Within HSE03, L12 GaFe₃ ((001) in-plane biaxial strain of -1%) is found to have a calculated band gap of 0.00 eV.

tetragonal Ir₂LaP₂ in I4/mmm, No. 139 was studied in r2SCAN, where its wavelength (dip in reflectance) equals 420 nm and its reflectance (dip in reflectance) equals 35 %.

orthorhombic Pd₃WTi₂Ge₃ in Amm2, No. 38 was studied in PET-OMAD-S (machine-learned potential), where its bulk modulus equals 175 GPa.

Within MACE-MPA-0+D3(BJ) (machine-learned potential), monoclinic InYBr₆ in C2, No. 5 is found to have a formation energy of -1.68 eV/atom.

Within rigid-ion Morse (force field), orthorhombic ZrMg₂O₄ in Imma, No. 74 is found to have a lowest optical phonon at the zone centre (negative if imaginary) of 139.1 cm⁻¹.

Within r2SCAN, tetragonal bismuth oxyselenide (Bi₂O₂Se) in I4/mmm, No. 139 (+1.5% uniaxial deformation along [001]) is found to have a volume of 18.8 Å³/atom. Experimentally, unstrained Bi2O2Se (I4/mmm) has a volume of 18.49 Å³/atom (diffraction).

Au on Si's site next to interstitial H in diamond cubic Si in Fd-3m was studied in HSE06, where its net spin moment (charge +1) equals 1 μB, its net spin moment (charge -1) equals 1 μB and its net spin moment (charge -2) equals 0 μB.

rhombohedral Fe₃Y in R-3m, No. 166 was studied in SevenNet-l3i5 (machine-learned potential), where its volume equals 15.4 Å³/atom.

tetragonal Zn₅SeTe₄ in I-4, No. 82 was studied in r2SCAN, where its volume equals 27.3 Å³/atom.

cubic Ga₃Pt₃Mg in Ia-3d, No. 230 was studied in r2SCAN, where its formation energy equals -0.73 eV/atom.

Within r2SCAN with HSE06 band edges, a missing Cu atom (v_Cu) in orthorhombic CuBSe₂ in Pna2₁, No. 33 (Δμ at the growth limit of lowest defect ΔHf) is found to have a formation energy with Fermi level in mid gap of -0.91 eV.

Within PBEsol, triclinic Ga₃AlLa₄O₁₂ in P-1, No. 2 is found to have a mean distance from Al to its 6 nearest neighbours of 1.916 Å.